Computed values

We ran DFT-r2SCAN on MgBeAs2 in C2/m and found that its volume is 18.1 Å³ per atom.

We ran DFT-PBEsol on Ba2HfPoO6 in C2/m and found that its volume is 15.5 Å³ per atom.

We ran r2SCAN+rVV10 on the cesium copper chloride CsCuCl3 in P6_122 and found that its volume is 26.4 Å³ per atom. In the lab, it shows a volume of 26.94 Å³/atom (diffraction).

When 3R-CaSi2 in R-3m is calculated with DFT-PBEsol, the volume is 21.9 Å³ per atom. In experiments on CaSi2 (P-3m1), the volume is 22.25 Å³/atom (diffraction).

We ran DFT-PBE on ScAg2 intermetallic in I4/mmm and found that its volume is 19.0 Å³ per atom.

We ran DFT-r2SCAN on the calcium antimonide Ca2Sb in I4/mmm and found that its volume is 31.6 Å³ per atom. In experiments on Ca2Sb (I4mm), the volume is 30.04 Å³/atom (diffraction).

We ran DFT-PBEsol on BaH2 in Fm-3m (remark: doubtful) and found that its volume is 20.4 Å³ per atom. In experiments on BaH2 (Pnma), the volume is 18.54 Å³/atom (diffraction).

We ran DFT-r2SCAN on the calcium zirconium oxide Ca2Zr3O8 in P2_1 and found that its volume is 13.0 Å³ per atom.